Calculated properties

We ran DFT-r2SCAN on PrCoGe in No. 129 and found that its mass per unit volume is 7.34 g/cc, its formation energy with respect to competing phases is 35 meV atom⁻¹ and its density of states at the Fermi level is 0.39 per eV per atom.
When NaBeAsO4 in No. 166 is calculated with r2SCAN+rVV10, the formation enthalpy is -2.05 eV per atom.
When Na4SnTe4 in No. 114 is calculated with DFT-PBE, the formation enthalpy is -0.71 eV per atom.
When a (111) slab of RhCu6Au in No. 225 is calculated with RPBE, the DFT-RPBE adsorption energy E_ads of C is 2.63 eV.
When NaCrO3 in No. 15 is calculated with DFT-PBE, the average volume per atom is 14.0 A^3/atom.
We ran DFT-PBEsol on β-Mg2Si (+3% uniaxial deformation along [111]) and found that its calculated Eg is 0.00 eV. In experiments on unstrained Mg2Si (Fm-3m), the band gap is 0.77 eV (extrapolated to 0 K).
When cubic TiC (-1.5% uniaxial deformation along [111]) is calculated with DFT-PBEsol, the ρ × λ parallel to the c axis is 21.35 10⁻¹⁶ Ω m², the strain energy is 2.887 meV atom⁻¹ and the stress along the uniaxial loading direction (positive for tension) is -6.274 GPa.
When RuO2 in P42/mnm (-1% uniaxial strain along [001]) is calculated with DFT-PBEsol, the cell length a is 4.483 Å, the unit-cell parameter c is 3.061 Å, the mass per unit volume is 7.183 g/cc, the nearest-neighbor distance averaged over all atoms is 1.934 Å, the shortest O–neighbor distance in the first coordination shell is 1.934 Å and the distance from O to its farthest first-shell neighbor is 1.967 Å. As measured, unstrained RuO2 (tetragonal, P42/mnm) has a = 4.51, c = 3.11 Å and a density of 7.05 g/cm³ (298 K).
When Mn3Ge2O8 in C2 is calculated with r2SCAN+U, the net magnetic moment μ is 0.00 μB per atom.
We ran DFT-r2SCAN on K2PtP2 in Cmcm and found that its formation enthalpy is -0.42 eV per atom.
We ran r2SCAN+rVV10 on PrPt2B2C in No. 139 (remark: 4f moments left out) and found that its net magnetic moment μ is 0.00 μB per atom.
When Sn2GeSi in P-4m2 (+3% uniaxial strain along [001]) is calculated with GFN1-xTB (tight binding), the average volume per atom is 28.1 A^3/atom.